TaSi$_2$C$_3$ (#119) / PET-OMAD-S (machine-learned potential) / lowest optical phonon at the zone centre (negative if imaginary) 163.9 cm⁻¹ / mean linear thermal expansion coefficient at 300 K 1.216 10⁻⁶/K / mean Grüneisen parameter at 300 K 0.327 / heat capacity at constant pressure at 300 K 96.54 J/(mol K) / entropy at 298.15 K 89.10 J/(mol K)
beta-lead difluoride (PbF2), at a pressure of 20 GPa / PBEsol / lowest optical phonon at the zone centre (negative if imaginary) 205.0 cm⁻¹ / mean linear thermal expansion coefficient at 300 K 4.273 10⁻⁶/K / mean Grüneisen parameter at 300 K 0.803 / heat capacity at constant pressure at 300 K 67.89 J/(mol K) / entropy at 298.15 K 92.04 J/(mol K); vs experiment: PbF2 (Fm-3m) at ambient pressure: linear thermal expansion coefficient = 25.4 10⁻⁶/K (295 K, X-ray diffraction); PbF2 (beta, Fm-3m) at ambient pressure: heat capacity = 74.27 J/(mol K) (298.15 K), standard entropy = 114.43 J/(mol K); PbF2 (fluorite, Fm-3m) at ambient pressure: Grüneisen parameter = 2.08 (thermal expansion data)
NiAs-type SnPt (#194) / PET-OMAD-S (machine-learned potential) / lowest optical phonon at the zone centre (negative if imaginary) 79.42 cm⁻¹ / mean linear thermal expansion coefficient at 300 K 9.897 10⁻⁶/K / thermal expansion coefficient across the c axis at 300 K 12.61 10⁻⁶/K / thermal expansion coefficient along the c axis at 300 K 4.474 10⁻⁶/K / mean Grüneisen parameter at 300 K 1.956 / heat capacity at constant pressure at 300 K 49.26 J/(mol K); vs experiment: heat capacity = 50.2 J/(mol K) (298.15 K)
ordered Mg$_{0.5}$Zn$_{0.5}$Te (#156) / PBEsol / entropy at 298.15 K 81.10 J/(mol K)
lithium copper oxide (Li$_3$Cu$_2$O$_4$) (#12), double counting: following, kelvin: 600 / PBEsol+DMFT at 600 K / magnetic ions' share of the states at the poorer edge of the gap by DMFT, taken as 0 if there is no gap or a wide band sets it 0.0 % / electronic heat capacity coefficient by DMFT 30.6 mJ/(mol K²)
potassium lithium indium telluride (K$_2$Li$_3$InTe$_4$) (#134), element: K / a learned potential, harmonic, on a structure that the potential relaxed and DFT didn't / ratio of the lowest phonon gap's upper edge to its lower (1 if there is no gap) by a learned potential 1.18 / zero-point energy by a learned potential 28.1 meV per atom / vibrational entropy at 298 K by a learned potential 403 J/(mol K) / mean frequency of K's vibrations by a learned potential 77 cm⁻¹
hafnium tantalum carbide (HfTa$_2$C$_3$) (#139) / PET-OMAD-S (machine-learned potential) / lowest optical phonon at the zone centre (negative if imaginary) 126.7 cm⁻¹ / mean linear thermal expansion coefficient at 300 K 5.734 10⁻⁶/K / mean Grüneisen parameter at 300 K 1.777 / heat capacity at constant pressure at 300 K 112.02 J/(mol K) / entropy at 298.15 K 129.84 J/(mol K)
B1 lead sulphide (PbS), rock-salt (B1) input geometry / PBEsol / mean linear thermal expansion coefficient at 300 K 18.46 10⁻⁶/K / mean Grüneisen parameter at 300 K 2.135 / heat capacity at constant pressure at 300 K 50.00 J/(mol K) / entropy at 298.15 K 88.54 J/(mol K); vs experiment: linear thermal expansion coefficient = 20 10⁻⁶/K (298 K), Grüneisen parameter = 2 (NaCl type), heat capacity = 50 J/(mol K) (298 K), standard entropy = 91.7 J/(mol K) (galena, 298.15 K)
wurtzite zinc(II) oxide (ZnO) (#186) / PBEsol / lowest optical phonon at the zone centre (negative if imaginary) 94.85 cm⁻¹ / mean linear thermal expansion coefficient at 300 K 3.507 10⁻⁶/K / mean Grüneisen parameter at 300 K 0.541 / heat capacity at constant pressure at 300 K 40.32 J/(mol K) / entropy at 298.15 K 45.24 J/(mol K); vs experiment: linear thermal expansion coefficient = 4 10⁻⁶/K (hexagonal, single crystal, whisker), Grüneisen parameter = 0.81, heat capacity = 40.2 J/(mol K) (hexagonal, single crystal), standard entropy = 43.64 J/(mol K) (zincite, 298 K)
AgBiTe2 (Fd-3m) / PBEsol, harmonic / ratio of the lowest phonon gap's upper edge to its lower (1 if there is no gap) by PBEsol 1 / zero-point energy by PBEsol 14.3 meV per atom / vibrational entropy at 298 K by PBEsol 207.6 J/(mol K)
nickel cobalt iron selenide (NiCoFe$_2$Se$_8$) (#2), double counting: fixed, kelvin: 600 / PBEsol+DMFT at 600 K with a fixed double counting / magnetic ions' share of the states at the poorer edge of the gap by DMFT, taken as 0 if there is no gap or a wide band sets it 0.0 % / electronic heat capacity coefficient by DMFT 42 mJ/(mol K²)
hafnium rhodium silicide (HfRhSi) (#189) / a learned potential, harmonic, at constant volume, on a structure that the potential relaxed and DFT didn't / harmonic heat capacity at 298 K by a learned potential 67.8 J/(mol K)